Calculated properties

Cu5Ni2 in C2/c by r²SCAN → volume 11.1 Å³/atom
Br6Sn2Tl in C2/m by r2SCAN+rVV10 → volume 35.5 Å³/atom
BaIrRhO6 in P312, at 2 GPa by GGA-PBEsol → volume 14.3 Å³/atom
NbO12P3Ta in R3c by r²SCAN → volume 14.4 Å³/atom
Ga4P3Sb in P63mc by r²SCAN → volume 22.2 Å³/atom
Sr2PdPt in P4/mmm by r²SCAN → volume 25.0 Å³/atom
HfMn2Se4 in P2/m by r2SCAN+rVV10 → volume 21.8 Å³/atom
Cd2Mg3S3Se2 in Imm2, (010) biaxial strain, ε = +1.6% by PET-MAD-S 1.6+D3(BJ) (machine-learned potential) → volume 25.1 Å³/atom
Al3As4In in Pc by GGA-PBEsol → volume 24.1 Å³/atom
Al2In3Ti3 in P-62m by r²SCAN → volume 18.6 Å³/atom
copper germanium selenide (Cu2GeSe3) in Cmc21 by vdW-DF2 → volume 24.9 Å³/atom; vs experimental value: Cu2GeSe3 (Cc): volume = 21.48 Å³/atom (293 K, diffraction)
AsFe2LaSb in Cmcm by GGA-PBEsol → volume 18.7 Å³/atom